Electron affinity
- arsenic: 0.80 eV
- selenium: 2.02 eV
- bromine: 3.36 eV
- krypton: no stable anion
- rubidium: 0.49 eV
- strontium: 0.052 eV